Computed values

compound; symmetry; case; functional; remark; computed energy band gap [eV]; expt.
B1 lithium chloride; -; pressure: 4 GPa; HSE03; -; 8.00; LiCl (Fm-3m) at ambient pressure: band gap = 9.4 eV
β-nickel monoaluminide; -; pressure: 7.5 GPa; DFT-PBE; -; 0.00; NiAl (CsCl structure, Pm-3m) at ambient pressure: band gap = 0 eV (metallic, no gap)
GaAl2Sb3; Imm2; [010] axis strained uniaxially by +0.75%; DFT-PBEsol; -; 0.72; -
Cs2CaMgF6; Fm-3m; -; DD-r2SCANH with spin-orbit coupling; -; 12.47; -
BeAlB; F-43m; -; DFT-r2SCAN; -; 0.00; -
AlBNAs; R3m; -; PBEsol+D3(BJ); doubtful: the gap is so narrow that the bands may be crossed or inverted; 0.14; -
Li8Tc6O25; P1; -; GW (G₀W₀@r2SCAN); -; 3.95; -
NaAlGe; P4/nmm; -; DFT-HSE06; -; 0.00; -